Computed values

rhombohedral Ti4C (titanium carbide) (R-3m) | DFT-r2SCAN | average volume per atom: 15.1 A^3/atom
monoclinic intermetallic Mg2PdGa (P21/m) | DFT-r2SCAN | average volume per atom: 17.7 A^3/atom
hexagonal intermetallic LaIrZn (P-6m2) | DFT-r2SCAN | average volume per atom: 22.0 A^3/atom
cubic Ca3GeN (Pm-3m) | DFT-r2SCAN | average volume per atom: 22.1 A^3/atom; vs measured: volume = 21.53 Å³/atom (diffraction)
rhombohedral Mg2In2O5 (magnesium indium oxide) (R3m) | MACE-MPA-0 (machine-learned potential) | average volume per atom: 13.4 A^3/atom
monoclinic C2H2N4O12 (P21/c), (010) plane strained biaxially by -2.4% | PET-OMat-S+D3(BJ) (machine-learned potential) | average volume per atom: 11.7 A^3/atom; vs measured: unstrained C2H2N4O12 (P21/c): volume = 11.43 Å³/atom (173 K, diffraction)
orthorhombic intermetallic Nb2Co3Ni3 (Pmmm) | DFT-r2SCAN | average volume per atom: 11.9 A^3/atom
orthorhombic SZO (Cmcm) | rigid-ion Morse (force field) | average volume per atom: 14.1 A^3/atom; vs measured: SrZrO3 (Pnma): volume = 13.79 Å³/atom (diffraction)